1. cubic Zr₃Ni₂₀B₆ [Fm3̄m]: r²SCAN mean atomic volume 10 Å³/atom
2. 4H-Ag: GGA-PBEsol mean atomic volume 17 Å³/atom; vs experimental value: volume = 18.04 Å³/atom (diffraction)
3. rhombohedral RbNa₂NpI₆ [R3]: r²SCAN+U mean atomic volume 44 Å³/atom
4. Ca3Ir2Si3 [Pnma]: r²SCAN mean atomic volume 20 Å³/atom
5. RaPb4Se5 [Immm]: r²SCAN+rVV10 mean atomic volume 31 Å³/atom
6. orthorhombic ScZrNO₂ [I2₁2₁2₁]: r²SCAN mean atomic volume 13 Å³/atom
7. MnPSe3 [R-3]: optB88-vdW mean atomic volume 24 Å³/atom
8. rhombohedral Na₃Pu₃TeS₈ [R3̄m]: r²SCAN mean atomic volume 25 Å³/atom